Computed values

Compound; Symmetry; System; Theory; Remark; Magnetic moment [μB/atom]; experiment
In1 N5 W2; No. 9; -; r²SCAN; -; 0.00; -
C2 In1 Ta1 V2; No. 194; -; r²SCAN; -; 0.00; -
kagome Fe3Sn2; R-3m; -; PBE+D3; -; 1.22; net moment 1.18 μB/atom (roughly, at 5 K)
Ti2WO6; C2/m; -; r2SCAN+U; -; 0.22; -
aluminum orthophosphate (AlPO4); No. 17; -; r²SCAN; -; 0.00; -
Sc3RhO6; R-3; -; r2SCAN+rVV10; -; 0.00; -
ordered Zr0.75Ti0.25N; No. 221; -; r²SCAN; the magnetic order is undecided; 0.00; -
Ba4 Fe2 O11 Y2; No. 26; -; r2SCAN+U; -; 0.00; -
In3 P2; No. 166; -; r2SCAN+rVV10; -; 0.00; -
CuPtCl4; C2/c; -; r2SCAN+rVV10; -; 0.00; -
B2 Mg2 Ni1 Rh5; No. 127; -; r²SCAN; -; 0.15; -
Ag2CdVTe4; I-42m; -; optB86b-vdW+SOC; -; 0.13; -
Au2 Ca1 Hf1 O4; No. 15; -; r²SCAN; -; 0.00; -
As4 Si1 Te7; No. 164; -; r2SCAN+rVV10; -; 0.00; -
F4 N2 O2 Zn1; No. 14; -; r2SCAN+rVV10; -; 0.00; -
Ca2Ru3CuGe4; P-4m2; -; r²SCAN; the magnetic order is undecided; 0.00; -
Ca1 Li3 Mn1 N3; No. 148; -; r²SCAN; -; 0.00; -
PuAl4; Imma; (100) surface, 4.4 Å film; r2SCAN+SOC; not the ground state; 1.20; -
I6 U1 V1; No. 12; -; r2SCAN+U+rVV10; -; 0.00; -
B6 C3 Th2 Y1; No. 191; -; r²SCAN; -; 0.00; -
Co2 Fe1 Ni5; No. 65; -; HSE; -; 1.33; -
α-MnMoO4-type CrVO4; C2/m; -; GGA-PBEsol; -; 0.50; -
MnAu14Ge; Amm2; -; r²SCAN; -; 0.00; -
Sr4MnCuO6; C2/m; -; GGA-PBEsol; -; 0.33; -